DFT results

| Compound | Space group | Method | Remark | Result | lab value |
|---|---|---|---|---|---|
| CoNiSi | Pnma | r²SCAN | the magnetic order is undecided | largest site-resolved magnetic moment 1.20 μB; μ_0M_s 0.00 T; abs(P(E_F)) 0.0 %; energy advantage of parallel spin alignment over the best alternative arrangement -2 meV per magnetic atom | - |
| WCl3 | R-3 | r²SCAN+U+rVV10 | - | largest site-resolved magnetic moment 1.89 μB; μ_0M_s 0.00 T; energy advantage of parallel spin alignment over the best alternative arrangement -42.5 meV per magnetic atom | - |
| infinite-layer SrCuO2 | P4/mmm | r²SCAN | - | largest site-resolved magnetic moment 0.46 μB; μ_0M_s 0.00 T; abs(P(E_F)) 0.0 %; energy advantage of parallel spin alignment over the best alternative arrangement -29 meV per magnetic atom | - |
| modderite (CoAs) | - | r²SCAN | - | largest site-resolved magnetic moment 0.38 μB; μ_0M_s 0.15 T; abs(P(E_F)) 48 %; energy advantage of parallel spin alignment over the best alternative arrangement 11 meV per magnetic atom | - |
| ThHO | F-43m | r²SCAN+rVV10 | the magnetic order is undecided | largest site-resolved magnetic moment 0.09 μB; μ_0M_s 0.13 T; abs(P(E_F)) 23 % | - |
| Li2Fe(SO4)2 | P21/c | r²SCAN | the magnetic order is undecided | largest site-resolved magnetic moment 3.46 μB; μ_0M_s 0.00 T; energy advantage of parallel spin alignment over the best alternative arrangement -5 meV per magnetic atom | ordered moment 3.23 μB (for Fe, 1.85 K, neutron powder diffraction) |
| FeTiF8 | C2/m | r²SCAN+U | - | largest site-resolved magnetic moment 3.20 μB; μ_0M_s 0.00 T; energy advantage of parallel spin alignment over the best alternative arrangement -1 meV per magnetic atom | - |
| ZnMn2Se4 | Fd-3m | r²SCAN | - | largest site-resolved magnetic moment 3.97 μB; μ_0M_s 0.62 T; abs(P(E_F)) 100 %; energy advantage of parallel spin alignment over the best alternative arrangement 60 meV per magnetic atom | - |
| Mg2NiCo2O5 | P-1 | r²SCAN+U | - | largest site-resolved magnetic moment 2.61 μB; μ_0M_s 0.74 T; energy advantage of parallel spin alignment over the best alternative arrangement -33 meV per magnetic atom | - |
| ScTi3S6 | C2/m | r²SCAN | - | largest site-resolved magnetic moment 0.58 μB; μ_0M_s 0.00 T; abs(P(E_F)) 0.0 %; energy advantage of parallel spin alignment over the best alternative arrangement -5 meV per magnetic atom | - |
| Eu4IrPt3 | Pmm2 | r²SCAN | - | largest site-resolved magnetic moment 6.69 μB; μ_0M_s 1.63 T; abs(P(E_F)) 91 %; energy advantage of parallel spin alignment over the best alternative arrangement 8 meV per magnetic atom | - |
| KTiCl2F2 | Cmmm | r²SCAN+U | - | largest site-resolved magnetic moment 0.71 μB; μ_0M_s 0.00 T; energy advantage of parallel spin alignment over the best alternative arrangement -4 meV per magnetic atom | - |
| AuIrF8 | P-421m | GGA-PBE | - | largest site-resolved magnetic moment 1.12 μB; μ_0M_s 0.16 T; abs(P(E_F)) 79 %; energy advantage of parallel spin alignment over the best alternative arrangement 0.0 meV per magnetic atom | - |
| Ca2MnSbO6 | P21/m | r²SCAN+U | - | largest site-resolved magnetic moment 3.40 μB; μ_0M_s 0.00 T; energy advantage of parallel spin alignment over the best alternative arrangement -2 meV per magnetic atom | - |
| MnGeN2 | P-4m2 | r²SCAN+rVV10 | - | largest site-resolved magnetic moment 3.65 μB; μ_0M_s 0.00 T; energy advantage of parallel spin alignment over the best alternative arrangement -463 meV per magnetic atom | MnGeN2 (phase not stated): ordered moment 4.8 μB (for Mn, 4.2 K) |
| NaCr(SO4)2 | C2/m | r²SCAN+U | - | largest site-resolved magnetic moment 2.43 μB; μ_0M_s 0.00 T; energy advantage of parallel spin alignment over the best alternative arrangement -3 meV per magnetic atom | - |